Sc$_{2}$GaN$_{3}$ (Imm2)
functional: r2SCAN meta-GGA
volume per atom: 12 Å³ per atom

C$_{8}$H$_{9}$NO$_{6}$ (Pc)
functional: r²SCAN+rVV10
volume per atom: 9 Å³ per atom
observed: volume 10.14 Å³/atom (298 K, diffraction)